When tetragonal Rh4IrPt4 (I4/mmm) is calculated with r²SCAN, the mean atomic volume is 14.5 Å3/atom. When tetragonal Zr2RuGe2 (P4/mbm) is calculated with GGA-PBEsol, the mean atomic volume is 17.1 Å3/atom. When monoclinic C8H4As2 (P21/c) is calculated with r²SCAN+D3(BJ), the mean atomic volume is 14.9 Å3/atom. We ran r²SCAN+rVV10 on monoclinic C12H10N2PtS2 (C2/c) and found that its mean atomic volume is 10.8 Å3/atom. We ran r²SCAN on orthorhombic AgMnPaS4 (Imma) and found that its mean atomic volume is 22.7 Å3/atom. When triclinic NBrCl (P-1) is calculated with vdW-DF-cx, the mean atomic volume is 24.2 Å3/atom. We ran GGA-PBEsol on monoclinic Mg2SnO4 (C2/m) (under uniaxial strain of +1.5% in the [100] direction) and found that its mean atomic volume is 11.5 Å3/atom. We ran SevenNet-l3i5 (machine-learned potential) on rhombohedral TiCu3Ni2 (R3m) and found that its mean atomic volume is 12.4 Å3/atom. We ran LDA+U on trigonal NiRe2O8 (P-3m1) (+2% (0001) biaxial strain) and found that its mean atomic volume is 14.7 Å3/atom. We ran N12-SX on cubic SrCaAuP (F-43m) and found that its mean atomic volume is 24.5 Å3/atom. When trigonal NbW4Mo (P3m1) is calculated with GGA-PBEsol, the mean atomic volume is 15.9 Å3/atom. When tetragonal Sn4CdS4Te (I4/m) is calculated with r²SCAN, the mean atomic volume is 26.1 Å3/atom. In the lab, Na3P (P63/mmc) shows a volume of 23.32 Å³/atom (165 K, diffraction). We ran WC on cubic Na3P (Pm-3m) and found that its mean atomic volume is 41.1 Å3/atom. We ran rev-vdW-DF2 on tetragonal MgFe3Cu2Al4 (P4/mmm) and found that its mean atomic volume is 12.6 Å3/atom. We ran DFT-LDA on beta-InSe (P63/mmc) (2 GPa) and found that its mean atomic volume is 26.4 Å3/atom. We ran r²SCAN on Pt3Cu2 (P-3m1) and found that its mean atomic volume is 14.0 Å3/atom. When cubic CuIr5S8 (F-43m) is calculated with r²SCAN, the mean atomic volume is 17.1 Å3/atom. When hexagonal Zr3Ti2Bi3 (P63/mcm) is calculated with r²SCAN, the mean atomic volume is 22.1 Å3/atom. We ran r²SCAN+rVV10 on Ge3TeSe2 (P3m1) and found that its mean atomic volume is 24.2 Å3/atom. We ran rMS-RPBEl on orthorhombic Mn2V2Cr3Ru (Pmmm) (remark: doubtful) and found that its mean atomic volume is 13.0 Å3/atom. When rhombohedral Mo19S32 (R3m) is calculated with r²SCAN+rVV10, the mean atomic volume is 18.7 Å3/atom. We ran r²SCAN+U on V2MoO6 (P21/c) and found that its mean atomic volume is 10.4 Å3/atom. We ran GGA-PBEsol on tetragonal Ti2Co3NiAl6 (I4mm) (1.5 GPa) and found that its mean atomic volume is 12.7 Å3/atom. When monoclinic Sr3CaTi4O12 (C2) is calculated with r²SCAN+rVV10, the mean atomic volume is 11.7 Å3/atom. When trigonal ordered Si0.5Sn0.5 (P3m1) is calculated with GGA-PBEsol, the mean atomic volume is 26.8 Å3/atom. We ran r²SCAN on V2GaC (R-3m) and found that its mean atomic volume is 11.9 Å3/atom. When Ga6NSb5 (P3m1) is calculated with r²SCAN, the mean atomic volume is 26.0 Å3/atom. As measured, UO3 (Pm-3m) has a volume of 17.82 Å³/atom (diffraction). When α-UO3 (P-3m1) is calculated with r²SCAN, the mean atomic volume is 12.8 Å3/atom. We ran LAK on hexagonal HfPdAs (P-62m) and found that its mean atomic volume is 17.5 Å3/atom. When orthorhombic Cs2Au2GeS4 (Fddd) is calculated with r²SCAN+rVV10, the mean atomic volume is 28.6 Å3/atom. We ran PET-OMAD-S (machine-learned potential) on orthorhombic Cu2GeS3 (Imm2) (+3% (100) biaxial strain) and found that its mean atomic volume is 18.5 Å3/atom. When monoclinic Cs4Cu4TeSe3 (Cm) is calculated with MACE-MPA-0 (machine-learned potential), the mean atomic volume is 39.1 Å3/atom.